Calculated properties

| crystal | space group | system | functional | remark | result | experiment |
|---|---|---|---|---|---|---|
| CuScS2 | #156 | Zr substitutional on Sc | HSE06 | - | (1+/0) donor level above the valence band 1.54 eV; (1+/0) donor level below the conduction band 0.35 eV | - |
| K2SiTe3O12 | R-3m | - | r2SCAN shifted to the HSE06 gap | - | n(0) 1.81; high-frequency dielectric constant 3.29; real part of the complex refractive index at 589 nm 1.85; long-wavelength Δn 0.070; birefringence (λ = 589 nm) 0.076; νd 31 | - |
| Tm5Os4Ge10 | P4/mbm | 189Os Mössbauer spectrum | r2SCAN | - | Os isomer shift relative to a ¹⁸⁹Ir source 0.18 mm/s | - |
| Al2GeS | #122 | at 6 GPa | HSE06 | - | lowest photon energy hν with α ≥ 10 μm⁻¹ 2.890 eV; optical reflectivity at a wavelength of 589 nm 28.59 %; real part of the complex refractive index at 589 nm 3.298; extinction coefficient κ (λ = 589 nm) 0.021; real part of the complex refractive index at 193 nm 1.908; extinction coefficient κ (λ = 193 nm) 2.297 | - |
| Ti2Ga | #139 | Sn substitutional on Ga, substituted fraction x = 1/9 | MACE-MPA-0 (machine-learned potential) | - | ΔE_sub 0.30 eV | - |
| ordered MgZn0.25Cd0.75Ga | #215 | - | PET-OMAD-S (machine-learned potential) | - | lowest zone-centre optic mode frequency (negative when imaginary) 46.81 1/cm | - |
| ordered LiGa0.25Al0.75O2 | #166 | - | r2SCAN | - | enthalpy of formation -2.76 eV atom⁻¹ | - |
| CdSiP2 | #122 | - | r2SCAN's bands fitted to HSE06's (with spin-orbit coupling) | - | band-gap energy of the bands employed, from HSE06 with spin-orbit coupling (SOC) 1.98 eV | - |
| Sr3NiRh2O9 | #164 | - | r2SCAN+U | - | Ni 3d orbital occupancy per atom 8.1; centroid of the occupied Ni 3d PDOS (EF = 0) -3.59 eV; Rh 4d orbital occupancy per atom 6.7; centroid of the occupied Rh 4d PDOS (EF = 0) -4.70 eV; O 2p orbital occupancy per atom 5.0; centroid of the occupied O 2p PDOS (EF = 0) -3.15 eV | - |
| SrPtF6 | R-3m | - | r2SCAN | - | enthalpy of formation -2.62 eV atom⁻¹ | - |
| K3EuF7 | #8 | - | r2SCAN | - | enthalpy of formation -3.10 eV atom⁻¹ | - |
| Sn2TeSe4S2 | #5 | - | PET-OMat-S+D3(BJ) (machine-learned potential) | - | average volume per atom 25.1 Å³/atom | - |
| MnCo3Sb12 | #148 | - | r2SCAN | - | Sb 5p orbital occupancy per atom 3.3; centroid of the occupied Sb 5p PDOS (EF = 0) -3.38 eV | - |
| ordered In0.5Al0.5N | #33 | - | r2SCAN | - | energy separation between the two highest valence bands 0.00 eV | - |
| meyerhofferite (CaB3O3(OH)5·H2O) | - | - | r2SCAN+rVV10 | - | average volume per atom 8.4 Å³/atom | volume = 8.74 Å³/atom (diffraction) |
| CaCrO4 | #141 | - | r2SCAN | - | first moment of the normalized calcium partial phonon density of states 209 1/cm; first moment of the normalized chromium partial phonon density of states 456 1/cm; first moment of the normalized oxygen partial phonon density of states 438 1/cm | - |
| ordered Sn0.5Ge0.5O2 | #109 | - | r2SCAN | - | magnetic moment 0.00 μ_B/atom | - |
| Ca2Ge2Si | #12 | - | r2SCAN | - | mean atoms-in-molecules (AIM) basin volume for Ca 14.7 Å³; mean atoms-in-molecules (AIM) basin volume for Ge 29.6 Å³; mean atoms-in-molecules (AIM) basin volume for Si 25.9 Å³ | - |
| Au(001)/Ni2Si(100) | - | - | r2SCAN+rVV10 | - | work of separation 2.66 J/m2; work of adhesion (capped at twice the metal surface energy) 2.66 J/m2; separation between the metal and substrate slabs 1.74 Å | - |
| ZrPtZnIn | #216 | - | r2SCAN | - | total DOS at the Fermi energy calculated with SOC 0.36 per eV per atom | - |
| Gd6TcO12 | R-3 | - | r2SCAN shifted to the HSE06 gap | - | calculated onset–gap separation (E_onset − E_gap) 0.08 eV; direct-transition absorption onset at α = 10 × 10⁴ cm⁻¹ 3.09 eV; α_direct at λ = 589 nm 0.00 per μm; maximum theoretical PV efficiency for a 0.5-micrometer-thick absorber (direct absorption only) 14.8 % | - |
| Sc3AgAl3Si2 | #189 | - | r2SCAN | - | bare plasma frequency ωpl 3.39 eV; vF,rms 3.77 ×10⁵ m/s; ρ0λ product 17.3 ×10⁻¹⁶ Ω m²; minimum plasma energy ħω_p 2.30 eV; max. plasma freq. 3.83 eV; ρ0λ along the best axis 13.8 ×10⁻¹⁶ Ω m² | - |
| CsBS2 | #167 | - | r2SCAN+rVV10 | - | energy above the ground-state hull 0.0 meV atom⁻¹; atomization energy per atom 4.35 eV atom⁻¹; mass density 2.90 g/cm³ | - |
| CaFe2O4-type MgAl2O4 | - | - | r2SCAN shifted to the HSE06 gap | - | n(0) 1.72; high-frequency dielectric constant 2.95; real part of the complex refractive index at 589 nm 1.73; long-wavelength Δn 0.008; birefringence (λ = 589 nm) 0.008; νd 84 | MgAl2O4 (Fd-3m): electronic permittivity = 2.95 (square of refractive index, labelled sodium D line); MgAl2O4 (spinel, Fd-3m): refractive index = 1.718 (at 589 nm, red gem spinel) |
| Tl2VBr4F2 | #139 | - | r2SCAN+U+rVV10 | - | enthalpy of formation -1.51 eV atom⁻¹ | - |
| Zn2SnGePAs3 | P1 | - | MS1 | doubtful: the cell isn't fully relaxed | average volume per atom 23.4 Å³/atom | - |
| RuSb | #62 | - | r2SCAN | - | ω_max 239 1/cm; phonon band center 151 1/cm; θD (from mean phonon frequency) 290 K; largest phonon DOS gap 0 1/cm; zero-point vibrational energy (ZPVE) 28.1 meV atom⁻¹; mass-specific isochoric heat capacity at 298 K 0.213 kJ/(kg K) | Debye temperature = 212 K (calorimetric) |
| La2Sc | #189 | - | r2SCAN | - | DOS(EF) 1.47 per eV per atom | - |
| CoNiP | #129 | - | N12 | - | density of states within about 0.2 eV of the Fermi energy 0.238 states/eV per atom; VRH shear modulus G 87.94 GPa; Young's modulus (Voigt–Reuss–Hill average) 235.7 GPa; C11 334.7 GPa; C12 192.1 GPa; C13 173.9 GPa | - |
| NiAuF | Cmc21 | - | r2SCAN | metallic, and in good metals electrons carry most of the heat | bulk/shear modulus ratio 2.23; speed of longitudinal sound waves 3.56 km s⁻¹; shear wave velocity 1.88 km s⁻¹; average speed of sound 2.11 km s⁻¹; Debye temperature (ΘD) 256 K; κ_min 0.68 W/(m K) | - |
| 211 MAX phase V2AlC | - | - | r2SCAN0 | - | K0 208 GPa | bulk modulus = 201 GPa (MAX phase) |
| Zn2Mn(AsO4)2 | #2 | - | r2SCAN+U | - | second-order elastic constant C11 172 GPa; second-order elastic constant C12 77.6 GPa; second-order elastic constant C13 63.7 GPa; second-order elastic constant C22 99.4 GPa; second-order elastic constant C23 60.8 GPa; second-order elastic constant C33 124 GPa | - |